First-principles data

Compound & Symmetry & System & Method & Remark & Result & measured \\
\hline
Y3NiAl3 & C2/m & - & r²SCAN & - & net magnetization 0.00 μB per atom & - \\
(HBr)(HI) & Cm, no. 8 & - & r2SCAN+rVV10 & - & H–Br nearest-neighbor distance 1.46 Å; H–I nearest-neighbor distance 1.64 Å & - \\
potassium neptunium tin selenide K3NpSn2Se6 & C2/m, no. 12 & - & r2SCAN+rVV10 & - & maximum sphere-projected spin moment 3.08 Bohr magnetons & - \\
BaVOF4 & Fdd2, no. 43 & - & r2SCAN+U & - & F_vib(50 K) 53 meV atom⁻¹; F_vib(100 K) 50 meV atom⁻¹; F_vib(200 K) 36 meV atom⁻¹; F_vib(298 K) 13 meV atom⁻¹; F_vib(600 K) -95 meV atom⁻¹; F_vib(1000 K) -296 meV atom⁻¹ & - \\
rubidium magnesium iron hydride Rb2MgFeH6 & P-3m1, no. 164 & - & r²SCAN & - & valence-band hole effective mass within the ab plane 22 m_0 & - \\
hexagonal ZrP & P63/mmc & (10-11) surface, ending in half a plane of P over P and Zr & r²SCAN & - & surface energy 1.60 J m⁻² & - \\
Fe2O3(01-12)/hexagonal CuAlO2(11-20) stack & - & - & r2SCAN+rVV10 with HSE06 band edges & - & hole barrier from Fe2O3 into CuAlO2 -1.01 eV; electron barrier from CuAlO2 into Fe2O3 -1.07 eV & - \\
RbAuSe & Cmcm & Au vacancy & r2SCAN+rVV10 with HSE06 band edges & - & (−/0) thermodynamic transition level above the valence band edge 0.61 eV; (−/0) thermodynamic transition level below the conduction band edge 2.05 eV & - \\
Dy2O3 & Ia-3 & interstitial Ru & r2SCAN with HSE06 band edges & further charges may be stable & zero-phonon line for hole capture in charge state +1 3.56 eV; relaxation energy for hole capture in charge state +1 1.39 eV; average vibrational quantum for hole capture by a center of charge +1 49 meV; lower limit on the Huang–Rhys factor for hole capture by a center of charge +1 28.2; crossing-point barrier for nonradiative multiphonon hole capture by the center in charge state +1 0.85 eV; vertical emission energy for radiative hole capture by the +1 state 2.17 eV & - \\
SrLuGe4N7 & P63mc, no. 186 & - & r²SCAN & - & effective mass of electrons 0.27 m_0 & - \\
La-Pt-Ag compound LaPt2Ag2 & I4/mmm, no. 139 & - & r²SCAN & - & imaginary part of the interband dielectric function at 3 eV 13; imaginary part of the interband dielectric function at 5 eV 6.5 & - \\
Ac2Te2O7 & Fd-3m, no. 227 & - & r²SCAN & - & volume per atom 16.1 Å3/atom & - \\
Ag6(TeO6)(O2) & R-3, no. 148 & - & r²SCAN & - & Ag 4d orbital occupancy per atom 9.8; centroid of the occupied Ag 4d PDOS (E_VBM = 0) -2.96 eV; Te 5s orbital occupancy per atom 0.7; centroid of the occupied Te 5s PDOS (E_VBM = 0) -10.69 eV; Te 5p orbital occupancy per atom 1.3; centroid of the occupied Te 5p PDOS (E_VBM = 0) -6.60 eV & - \\
Pt2Bi & C2/m & - & r²SCAN & - & Fermi-level DOS including spin-orbit effects 0.57 per eV per atom & - \\
P21212 Pd7Se4(010) on Fm-3m TiC(100) & - & - & r2SCAN+rVV10 & - & ideal work of separation (W_sep) 1.63 J m⁻²; shortest interfacial contact distance 2.01 Å; contact potential difference V_CPD 0.393 eV & - \\
nickel diselenide & P-3m1, no. 164 & - & LDA & doubtful: it includes the strain energy of another functional's geometry & E_f -0.26 eV per atom & NiSe2 (Pa-3): formation enthalpy -109 kJ/mol (at 298 K) \\
rubidium sodium indium bromide RbNaInBr3 & P21/m, no. 11 & - & r2SCAN+rVV10 & - & energy separation ΔE to the next valence band 0.26 eV & - \\
Ru-Pd compound RuPd8 & I4/mmm, no. 139 & - & r²SCAN & - & magnetization 0.48 T; spin polarization at the Fermi level -45 % & - \\
nickel(II) tungstate & P2/c, no. 13 & - & HSE06, of the electrons alone, at long wavelengths & - & refractive index n 2.209; refractive index anisotropy (Δn) 0.125 & - \\
Sc-Hf-Zn compound Sc2Hf3Zn2 & R3m, no. 160 & - & r²SCAN & - & Hf–Zn nearest-neighbor distance 2.76 Å; shortest Hf–Hf distance 2.78 Å; Sc–Zn nearest-neighbor distance 2.83 Å & - \\
Ti-W-Ga compound Ti2WGa & P4/mmm, no. 123 & - & r²SCAN & - & average atomic basin volume of titanium from Bader analysis 10.6 Å^3; average atomic basin volume of tungsten from Bader analysis 22.3 Å^3; average atomic basin volume of gallium from Bader analysis 19.7 Å^3 & - \\
CuSi2P3 & Cc, no. 9 & - & r²SCAN & - & theoretical density 3.30 g/cm^3; formation energy ΔEcp relative to the most competing phases -100 meV atom⁻¹; cohesive energy 4.17 eV per atom & - \\
Ca-Au-Sn compound Ca2Au6Sn3 & P-62m, no. 189 & - & r²SCAN & - & product of resistivity and electron mean free path along the least favourable axis 35.6 ×10⁻¹⁶ Ω m² & - \\
La-Ni-Al compound La2Ni2Al3 & C2/m, no. 12 & - & r²SCAN & - & average atomic basin volume of lanthanum from Bader analysis 23.9 Å^3; average atomic basin volume of nickel from Bader analysis 23.6 Å^3; average atomic basin volume of aluminum from Bader analysis 14.5 Å^3 & - \\